Calculated properties

crystal; symmetry; case; functional; result; observed
PbZrTe; P4/nmm, No. 129; -; DFT-r2SCAN; mean atomic volume 26 Å3/atom; -
CaMgFeF₆; P312, No. 149; -; DFT-r2SCAN; "density 3.34 g/cm^3; formation energy with respect to competing phases 39 meV per atom; cohesive energy 4.97 eV/atom"; -
NbSiC₂; P4̄m2, No. 115; -; DFT (LDA); lowest ω_opt(Γ) (< 0 if imaginary) 193.9 cm-1; -
In₂PAs; P3m1, No. 156; -; DFT-PBEsol; lowest ω_opt(Γ) (< 0 if imaginary) 36.59 cm-1; -
Zn₂AlPS₂; Imm2, No. 44; -; r2SCAN+rVV10; "largest principal effective mass of holes 7.97 mₑ; separation ΔE between the top valence band and the next lower band at the hole band edge 0.12 eV; minimum same-k energy spacing from the lowest conduction band to the next near the conduction band minimum 0.81 eV; minimum energy spacing between the highest and second-highest valence bands near the band edge 0.06 eV"; -
Ho₄Si₃S₁₂; R3c, No. 161; temperature: 300; Boltzmann equation in PET-OMat, on a structure that the potential relaxed and DFT didn't; "relative weight of the Wigner coherence term in κ_lat at 300 K (BTE with an ML interatomic potential) 43 %; Γ_4ph/Γ_total of heat-carrying modes (300 K, BTE, ML potential) 11 %; Λ_50 at 300 K (phonon BTE, MLIP) 4.1 nm"; -
BaCaFe₂O₅; P4/m, No. 83; -; DFT-r2SCAN; net magnetization 0.0 Bohr magnetons per atom; -
high carnegieite (NaAlSiO₄); -; -; DFT-r2SCAN; mean atomic volume 14 Å3/atom; volume 14.30 Å³/atom (diffraction)
Au2SO4; I41/a; -; r2SCAN+rVV10; net magnetization 0.0 Bohr magnetons per atom; -
La₂ThGeSe₃; Cc, No. 9; -; DFT-HSE06; calculated min. direct gap 0.72 eV; -
Ac(HF₂)₃; Pm3̄, No. 200; -; DFT-HSE06; "calculated min. direct gap 10.31 eV; density 5.35 g/cm^3; formation energy with respect to competing phases -18 meV per atom"; -
VNbC; I4̄m2, No. 119; -; PET-MAD-S 1.6 (machine-learned potential); lowest ω_opt(Γ) (< 0 if imaginary) 180.8 cm-1; -